Compound & Symmetry & Case & Functional & Remark & Result & measured \\
\hline
LuInO3 & Pnma & (0 0 1)-oriented surface, film thickness 10.8 Å & hybrid DFT (HSE06) & - & calculated electronic band gap 3.12 eV & - \\
K2Ag2GeS4 & Fddd & at 300 kelvin & DFT (r2SCAN) & - & percentage ratio of third-order to harmonic forces under classical thermal sampling 23; percentage of the inverse lifetime of heat-carrying phonons due to four-phonon collisions 25; percent of lattice heat conduction due to interband phonon tunneling 29 & - \\
FrNiAlF6 & Imma & - & r2SCAN+U & - & hole effective mass along the b axis 1.9 m₀; hole effective mass along c 45 m₀ & - \\
V5Fe4Ru & P4/mmm & ruthenium-99 Mössbauer spectra & DFT (r2SCAN) & - & isomer shift (IS) at the Ru site relative to Ru metal 0.14 mm/s; Ru quadrupole coupling constant 0.12 mm/s; zz component of the Ru electric-field-gradient tensor in its principal axis system 1.51 ×10²¹ V/m²; (V_xx − V_yy)/V_zz at the Ru site 0.00 & - \\
Zn2PtO4 & P4322 & - & hybrid DFT (HSE06) & - & calculated electronic band gap 3.51 eV & - \\
YHfF7 & P21 & - & DFT (r2SCAN) & signs depend on the cell's orientation & linear electrooptic coefficient r22 (electronic only) 0.01 pm/V; linear electrooptic coefficient r32 (electronic only) 0.02 pm/V; linear electrooptic coefficient r12 (electronic only) 0.00 pm/V; linear electrooptic coefficient r43 (electronic only) 0.02 pm/V; linear electrooptic coefficient r52 (electronic only) 0.03 pm/V; linear electrooptic coefficient r61 (electronic only) 0.00 pm/V & - \\
C30H30N8O6 & P-1 & - & r2SCAN+rVV10 & - & average Bader volume per C atom 9.2 Å^3; average Bader volume per H atom 5.8 Å^3; average Bader volume per O atom 18.0 Å^3; average Bader volume per N atom 14.5 Å^3 & - \\
TlS3Cl & R3m & - & TM & - & formation enthalpy -0.10 eV per atom & - \\
Ta3PdIr2 & P4/mmm & - & optB88-vdW & doubtful: it includes the strain energy of another functional's geometry & formation enthalpy -0.51 eV per atom & - \\
In2PSb & P-3m1 & - & hybrid DFT (HSE06) & - & calculated electronic band gap 0.00 eV & - \\
Tl4WF7 & C2/m & - & hybrid DFT (HSE06) & - & calculated lowest direct bandgap 1.81 eV & - \\
Si2N2O & Cmc21 & Al on Si's site next to a vacancy of O & hybrid DFT (HSE06) & - & E_bind (p-type limit, E_F = E_v, positive means attraction) 1.13 eV; E_bind (E_F = E_v + E_g/2, positive means attraction) 0.38 eV; E_bind (n-type limit, E_F = E_c, positive means attraction) -0.82 eV; E_bind (neutral pair from neutral constituents, positive means attraction) 1.68 eV & - \\
C12H16NiO2S8 & P-1 & at 4 GPa & r2SCAN+D3(BJ) & - & volume 10.1 Å³ per atom & C12H16NiO2S8 (P-1) at ambient pressure: volume 12.35 Å³/atom (150 K, diffraction) \\
LuYO2(O2) & Cm & Y vacancy defect & r2SCAN with HSE06 band edges & further charges may be stable & ZPL of the conduction-band-to-defect transition (initial charge state -2) 3.43 eV; relaxation energy for electron capture in charge state -2 1.23 eV; average vibrational quantum for electron capture by a centre of charge -2 88 meV; lower limit of the Huang-Rhys parameter for electron capture at q = -2 13.9; classical energy barrier to non-radiative electron capture by the defect in charge state -2 0.99 eV; PL band maximum ħω_max for radiative capture of a CBM electron in charge state -2 2.21 eV & - \\
Na2PdPtP2S8 & Fmmm & - & hybrid DFT (HSE06) & - & electron band mass 0.55 m₀ & - \\
Ta3V2B6 & Cmmm & - & DFT (r2SCAN) & - & mean net atomic charge of Ta from Bader analysis 1.33 e; mean net atomic charge of V from Bader analysis 1.04 e; mean net atomic charge of B from Bader analysis -1.01 e & - \\
CuAl2-type FeSn2 & - & - & DFT (PBEsol) & - & compression modulus 107 GPa & - \\
Sr6IrO & P-31m & - & DFT (PBEsol) & - & formation enthalpy -0.63 eV per atom & - \\
Sc4ZrO2N4 & C2/m & - & hybrid DFT (HSE06) & - & calculated electronic band gap 1.94 eV & - \\
CuC3N3H4Br & P-1 & - & r2SCAN+rVV10 & - & elastic stiffness C11 51.7 GPa; elastic stiffness C12 12.9 GPa; elastic stiffness C13 42.8 GPa; elastic stiffness C22 33.0 GPa; elastic stiffness C23 17.8 GPa; elastic stiffness C33 43.5 GPa & - \\
KNaZnCdSbP & P3m1 & - & evGW@r2SCAN & - & calculated electronic band gap 1.11 eV & - \\
La3AlGe3 & Imm2 & - & DFT (r2SCAN) & metallic, and in good metals electrons carry most of the heat & Pugh's ratio B/G 1.63; longitudinal sound velocity 4.52 km/s; transverse elastic wave velocity v_t 2.63 km/s; average speed of sound 2.91 km/s; θ_D 294 K; minimum lattice contribution to the thermal conductivity 0.62 W/mK & - \\
Mg2Hg & Pnma & - & DFT (r2SCAN) & - & G 20.6 GPa; E 54.4 GPa; Poisson's ratio (μ) 0.32; ρ 6.60 g cm⁻³; bulk modulus B 50.6 GPa; universal anisotropy index A^U 0.62 & - \\
WGe2 & I4/mmm & uniaxial strain ∥ [100]: +0.75% & hybrid DFT (HSE06) & - & volume 15.0 Å³ per atom & - \\
Ag9Cu & P4/m & (1 0 1)-oriented surface, film thickness 10.1 Å & hybrid DFT (HSE06) & doubtful: it includes the strain energy of another functional's geometry & γ_surf 0.96 J m-2 & - \\
YGa6 & P4/nbm & - & DFT (r2SCAN) & - & R at λ = 450 nm 66 %; R at λ = 550 nm 63 %; R at λ = 633 nm 66 %; R at λ = 650 nm 66 % & - \\
Ba4Se3S & R-3m & p-type carriers & HSE06+SOC & - & peak τ-scaled power factor σS²/τ at room temperature under the constraint abs(S) ≥ 100 μV K⁻¹ 7.2 ×10¹⁰ W/(m K² s) & - \\
I4/mcm Co2B(110) on Fm-3m LuN(100) & - & - & r2SCAN+rVV10 with HSE06 band edges & this method failed a lab check: a barrier's change between two metals on one substrate & Schottky barrier Φ_n 0.05 eV; Schottky barrier Φ_p 1.02 eV & - \\
CaIn2P2 & P63/mmc & C on the P site & hybrid DFT (HSE06) & - & (0/-) charge transition level above the VBM 0.01 eV; (0/-) charge transition level below the CBM 1.11 eV & - \\
AgCuOTe & P4/nmm & - & DFT (r2SCAN) & - & mean net atomic charge of Ag from Bader analysis 0.18 e; mean net atomic charge of Cu from Bader analysis 1.13 e; mean net atomic charge of O from Bader analysis -1.12 e; mean net atomic charge of Te from Bader analysis -0.20 e & - \\
Ba2FeOsO6 & R-3m & - & r2SCAN+U & - & in-plane electron effective mass m*_ab 2.3 m₀; electron effective mass along c 15 m₀ & - \\
BaCdAsF & P4/nmm & - & DFT (r2SCAN) & - & Pugh's ratio B/G 1.80; longitudinal sound velocity 3.76 km/s; transverse elastic wave velocity v_t 2.13 km/s; average speed of sound 2.36 km/s; θ_D 246 K; minimum lattice contribution to the thermal conductivity 0.54 W/mK & - \\